Simulation summary

Formula, Symmetry, Case, Functional, Remark, Result, experimental value
La0.262Y0.738OF, P4/nmm, random mixed crystal, HSE06, -, computed fundamental gap including spin–orbit effects 6.28 eV, -
Mg2FeWO6, P21/c, -, r²SCAN+U, -, effective mass of holes in the b direction 24 m_0; mh at 24° to the (100) plane normal 27 m_0, -
anti-anatase-type Mo2N (100) covered by Mo (110), -, -, r²SCAN+rVV10, -, "separation work 4.50 J/m^2; effective work of adhesion min(W_sep, 2γ_metal) 4.50 J/m^2; Young–Dupré contact angle 70.5 °; interfacial separation 2.22 angstrom", -
CeTa3O9, C2/m, -, r²SCAN+U, -, "unsigned on-site spin magnetic moment (Ce, w/ SOC) 0.93 μB", -
Nb2O5 (niobium pentoxide), C2/m, uniaxially strained by +3% along [001], r²SCAN+D3(BJ), -, lowest optical phonon frequency at Γ (imaginary shown as negative) 76.63 cm⁻¹; average ε∞ 4.029; n∞ (orientational average) 2.007, "unstrained Nb2O5 (B, C2/c): refractive index 2.64 (at 632.8 nm)"
Ca3Pd2In9, Immm, -, r2SCAN, -, hyperbolic bandwidth 0.00 eV; mean imaginary part of the interband dielectric function from 800 to 2500 nm 40, -
MgIn2Te4 (magnesium indium telluride), I-42m, -, r²SCAN+rVV10, -, B/G 2.00; longitudinal sound velocity 3.06 km s⁻¹; shear wave velocity 1.68 km s⁻¹; vm 1.87 km s⁻¹; Debye characteristic temperature 170 K; κ_min 0.33 W/(m K), -
Ti3Cu4, I4/mmm, -, r2SCAN, -, maximum local spin magnetic moment μ_spin within a sphere 0.38 μB, "ordered moment 0.17 μB (single crystal, for Ti, 5 K, single-crystal neutron diffraction)"
Mo2AlC MAX phase, P63/mmc, -, LDA, -, computed VBM–CBM gap 0.00 eV, -
Sc4Ni2CuAg, R-3m, -, r2SCAN, -, real part ε1 of the complex permittivity for 633 nm light 1.1; Im(ε) at 633 nm 8.3, -
MgCdS2, Cm, 300 K, r2SCAN, -, grain-interior phonon thermal conductivity parallel to a at 100 nm grain size 2.8 W/(m K); lattice thermal conductivity along the b axis within a single 100 nm grain 5.8 W/(m K); κL along c in a single 100 nm grain 3.0 W/(m K), -
MgTi3V9O16, R-3m, -, r²SCAN+U, -, mass per unit volume 4.72 g/cm^3; decomposition energy (negative if stable) 13 meV atom⁻¹, -
"As–Sb–Se glass (5 at.% As, 35 at.% Sb and 60 at.% Se)", -, -, r²SCAN with HSE06's shift, a learned potential made the glass, real part of the refractive index at 1550 nm 3.215, -
LaZn11Al, C2/m, -, r2SCAN, -, formation energy per atom -0.21 eV per atom, -
Ag8GaAl2, C2/m, -, r2SCAN, -, average net Bader charge per Ag atom -0.29 e; average net Bader charge per Ga atom 0.26 e; average net Bader charge per Al atom 1.05 e, -
LiP3O8, C2/m, -, mBEEF, -, formation energy per atom -2.32 eV per atom, -